Simulation summary

Ce₂SiBr₂ (R3̄m, #166)
functional: r2SCAN+rVV10
magnetic moment: 0.00 μB per atom

orthorhombic calcium bismuth tantalate, Ta vacancy
functional: r2SCAN with HSE06 band edges
transition level above valence band (0/-1): 1.32 eV
transition level below conduction band (0/-1): 2.93 eV
transition level above valence band (-1/-2): 1.61 eV
transition level below conduction band (-1/-2): 2.64 eV

FrMnO₆At (P312, #149)
functional: DFT-r2SCAN
remark: not the ground state
largest spin moment on one atom: 2.552 μB

B2 CoFe (Pm3̄m, #221), biaxially strained by -2.4% in the (110) plane
functional: HISS
volume: 11.4 Å³ per atom
lab value: unstrained CoFe (Pm-3m): volume = 11.66 Å³/atom (diffraction)

hafnon (hafnium silicate), Hf vacancy paired with Ti on the Hf site
functional: DFT-HSE06
remark: Ti_Hf–v_Hf(-4) may not be converged
transition level above valence band (-2/-4): 2.17 eV
transition level below conduction band (-2/-4): 5.07 eV

YCuZnSi₂ (I4̄m2, #119)
functional: DFT-r2SCAN
states at the Fermi level: 0.26 per eV per atom

ordered ZnSn₀.₄Si₀.₆N₂ (I4̄, #82), Al on the Si site
functional: the study of a defect in HSE06 (with r2SCAN+rVV10's lattice and size correction)
defect's acceptor level by HSE06, above the valence-band top: 0.29 eV
defect's deepest level by HSE06, from the nearer band edge: 0.29 eV

BiInSb2Se6 (R3m)
functional: OFR2
hole mass (harmonic mean over directions): 0.714 m_e